First-principles data

Within r²SCAN, Gd2Y2O4TeF2 [R-3m] is found to have a maximum local moment m_max of 6.86 Bohr magnetons, a μ_0M_s of 0.00 T and an energetic preference for ferromagnetism over the lowest-lying alternative ordering of -5 meV per magnetic atom. Within r²SCAN, Ti3Sn [Cmcm] is found to have a maximum local moment m_max of 0.95 Bohr magnetons, a μ_0M_s of 0.00 T, an abs((N_↑ − N_↓)/(N_↑ + N_↓)) at E_F of 0.00 % and an energetic preference for ferromagnetism over the lowest-lying alternative ordering of -89 meV per magnetic atom. Within r²SCAN, CaCu3Co4O12 [Im-3] (remark: the magnetic order is undecided) is found to have a maximum local moment m_max of 0.16 Bohr magnetons, a μ_0M_s of 0.07 T and an abs((N_↑ − N_↓)/(N_↑ + N_↓)) at E_F of 97 %. Co2Al2S5 [R3m] was studied in r2SCAN+rVV10, where its maximum local moment m_max equals 2.34 Bohr magnetons, its μ_0M_s equals 0.00 T and its energetic preference for ferromagnetism over the lowest-lying alternative ordering equals -128 meV per magnetic atom. CoGa2Se3 [P3m1] was studied in r2SCAN+rVV10, where its maximum local moment m_max equals 2.03 Bohr magnetons, its μ_0M_s equals 0.00 T and its energetic preference for ferromagnetism over the lowest-lying alternative ordering equals -108 meV per magnetic atom. Within r2SCAN+U, FePdTeO6 [P312] is found to have a maximum local moment m_max of 3.55 Bohr magnetons, a μ_0M_s of 0.00 T and an energetic preference for ferromagnetism over the lowest-lying alternative ordering of -2 meV per magnetic atom. Within r²SCAN, spinel ZnFe2O4 is found to have a maximum local moment m_max of 3.90 Bohr magnetons, a μ_0M_s of 0.00 T and an energetic preference for ferromagnetism over the lowest-lying alternative ordering of -34 meV per magnetic atom. In experiments on it, the ordered moment is 4 μB (for Fe, 4.2 K). In experiments on ZnFe2O4 (spinel, Fd-3m), the saturation magnetisation is 0.197 T (film, nanostructure, sputtered, annealed 400 C in air, nanocrystalline, cation-disordered, field in plane). Within r2SCAN+U, Cu2MnTiO6 [P2/m] (remark: the magnetic order is undecided) is found to have a maximum local moment m_max of 2.66 Bohr magnetons and a μ_0M_s of 0.11 T. Within r2SCAN+U, TiIrF5 [P-1] (remark: the magnetic order is undecided) is found to have a maximum local moment m_max of 0.41 Bohr magnetons, a μ_0M_s of 0.06 T and an energetic preference for ferromagnetism over the lowest-lying alternative ordering of 0.0 meV per magnetic atom. Within r2SCAN+U, Mn(IO3)2 [P21] is found to have a maximum local moment m_max of 4.23 Bohr magnetons, a μ_0M_s of 0.00 T and an energetic preference for ferromagnetism over the lowest-lying alternative ordering of -4 meV per magnetic atom. Experiment gives it an ordered moment of 4.47 μB (for Mn, 1.6 K, neutron powder diffraction). Within r²SCAN, Ti3MnO [Pm-3m] is found to have a maximum local moment m_max of 3.67 Bohr magnetons, a μ_0M_s of 0.31 T, an abs((N_↑ − N_↓)/(N_↑ + N_↓)) at E_F of 61 % and an energetic preference for ferromagnetism over the lowest-lying alternative ordering of 86 meV per magnetic atom. Ca2VO4 [Pbca] was studied in HSE06, where its maximum local moment m_max equals 0.76 Bohr magnetons, its μ_0M_s equals 0.00 T and its energetic preference for ferromagnetism over the lowest-lying alternative ordering equals -40 meV per magnetic atom. Within r²SCAN, Zr2Ta2Mn3 [P6/mmm] is found to have a maximum local moment m_max of 3.20 Bohr magnetons, a μ_0M_s of 0.23 T, an abs((N_↑ − N_↓)/(N_↑ + N_↓)) at E_F of 12 % and an energetic preference for ferromagnetism over the lowest-lying alternative ordering of -180 meV per magnetic atom. Within r2SCAN+U, Cs2Cu3TiF12 [R-3m] is found to have a maximum local moment m_max of 0.80 Bohr magnetons, a μ_0M_s of 0.00 T and an energetic preference for ferromagnetism over the lowest-lying alternative ordering of -20 meV per magnetic atom. Within r²SCAN, Zr2VN3 [Immm] is found to have a maximum local moment m_max of 1.81 Bohr magnetons, a μ_0M_s of 0.00 T, an abs((N_↑ − N_↓)/(N_↑ + N_↓)) at E_F of 0.00 % and an energetic preference for ferromagnetism over the lowest-lying alternative ordering of -16 meV per magnetic atom. Au2TiSi [Pnma] was studied in r²SCAN, where its maximum local moment m_max equals 0.74 Bohr magnetons, its μ_0M_s equals 0.00 T, its abs((N_↑ − N_↓)/(N_↑ + N_↓)) at E_F equals 0.00 % and its energetic preference for ferromagnetism over the lowest-lying alternative ordering equals -21 meV per magnetic atom. Within r2SCAN+U, Li8Mn3Hf4O15 [Cm] is found to have a maximum local moment m_max of 3.93 Bohr magnetons, a μ_0M_s of 0.00 T and an energetic preference for ferromagnetism over the lowest-lying alternative ordering of -182 meV per magnetic atom. Within r²SCAN, Mn7C3 [Pnma] is found to have a maximum local moment m_max of 3.10 Bohr magnetons, a μ_0M_s of 0.00 T and an abs((N_↑ − N_↓)/(N_↑ + N_↓)) at E_F of 0.00 %. triple perovskite Ba3CoNb2O9 was studied in r2SCAN+U, where its maximum local moment m_max equals 2.65 Bohr magnetons, its μ_0M_s equals 0.00 T and its energetic preference for ferromagnetism over the lowest-lying alternative ordering equals -1 meV per magnetic atom. In experiments on Ba3CoNb2O9 (P-3m1), the ordered moment is 0.97 μB (for Co, 0.24 K, neutron powder diffraction) and the saturation moment per atom is 0.1 μB (powder, in a saturating field, 0.5 K, SQUID magnetometry). Within r²SCAN, MnFeAl4 [P4/mmm] is found to have a maximum local moment m_max of 2.89 Bohr magnetons, a μ_0M_s of 0.00 T, an abs((N_↑ − N_↓)/(N_↑ + N_↓)) at E_F of 0.00 % and an energetic preference for ferromagnetism over the lowest-lying alternative ordering of -14 meV per magnetic atom. FeNbO2F4 [P3m1] was studied in r2SCAN+U+rVV10, where its maximum local moment m_max equals 4.09 Bohr magnetons, its μ_0M_s equals 0.00 T and its energetic preference for ferromagnetism over the lowest-lying alternative ordering equals -62 meV per magnetic atom. Within r²SCAN, TiNiSi [P-62m] (remark: the magnetic order is undecided) is found to have a maximum local moment m_max of 0.07 Bohr magnetons, a μ_0M_s of 0.05 T, an abs((N_↑ − N_↓)/(N_↑ + N_↓)) at E_F of 19 % and an energetic preference for ferromagnetism over the lowest-lying alternative ordering of 1 meV per magnetic atom. Within r²SCAN, Ag6VF12 [R-3] (remark: the magnetic order is undecided) is found to have a maximum local moment m_max of 0.43 Bohr magnetons, a μ_0M_s of 0.04 T and an abs((N_↑ − N_↓)/(N_↑ + N_↓)) at E_F of 98 %. Ti9Ru15Ge8 [Amm2] was studied in r²SCAN, where its maximum local moment m_max equals 1.10 Bohr magnetons, its μ_0M_s equals 0.00 T, its abs((N_↑ − N_↓)/(N_↑ + N_↓)) at E_F equals 0.00 % and its energetic preference for ferromagnetism over the lowest-lying alternative ordering equals -13 meV per magnetic atom. VW2Co [P4/mmm] was studied in PBEsol, where its maximum local moment m_max equals 1.15 Bohr magnetons, its μ_0M_s equals 0.00 T, its abs((N_↑ − N_↓)/(N_↑ + N_↓)) at E_F equals 0.00 % and its energetic preference for ferromagnetism over the lowest-lying alternative ordering equals -36 meV per magnetic atom. Within r²SCAN, Fe2Pd [I4/mmm] is found to have a maximum local moment m_max of 3.07 Bohr magnetons, a μ_0M_s of 1.87 T, an abs((N_↑ − N_↓)/(N_↑ + N_↓)) at E_F of 72 % and an energetic preference for ferromagnetism over the lowest-lying alternative ordering of 9 meV per magnetic atom. pyrophanite (MnTiO3) [R-3] was studied in r2SCAN+U, where its maximum local moment m_max equals 4.16 Bohr magnetons, its μ_0M_s equals 0.00 T and its energetic preference for ferromagnetism over the lowest-lying alternative ordering equals -29 meV per magnetic atom. When it is measured, the ordered moment is 4.55 μB (powder, for Mn, 4.2 K, neutron diffraction). NbO2(CO2) [R-3m] was studied in r2SCAN+rVV10 (remark: the magnetic order is undecided), where its maximum local moment m_max equals 0.50 Bohr magnetons, its μ_0M_s equals 0.15 T, its abs((N_↑ − N_↓)/(N_↑ + N_↓)) at E_F equals 100 % and its energetic preference for ferromagnetism over the lowest-lying alternative ordering equals 0.0 meV per magnetic atom. Ba3Fe4O12 [Im-3m] was studied in r²SCAN, where its maximum local moment m_max equals 3.03 Bohr magnetons, its μ_0M_s equals 0.80 T, its abs((N_↑ − N_↓)/(N_↑ + N_↓)) at E_F equals 40 % and its energetic preference for ferromagnetism over the lowest-lying alternative ordering equals 77 meV per magnetic atom. Within r2SCAN+U+rVV10, CrWF7 [P-1] (remark: the magnetic order is undecided) is found to have a maximum local moment m_max of 2.40 Bohr magnetons, a μ_0M_s of 0.00 T and an energetic preference for ferromagnetism over the lowest-lying alternative ordering of -3 meV per magnetic atom. Within r2SCAN+rVV10, Ag15InSn7TcSe8S16 [P1] is found to have a maximum local moment m_max of 3.03 Bohr magnetons, a μ_0M_s of 0.00 T and an energetic preference for ferromagnetism over the lowest-lying alternative ordering of -4 meV per magnetic atom. Within r²SCAN, ordered Zr0.25Ti0.75FeSb [P-43m] is found to have a maximum local moment m_max of 1.99 Bohr magnetons, a μ_0M_s of 0.21 T and an abs((N_↑ − N_↓)/(N_↑ + N_↓)) at E_F of 96 %.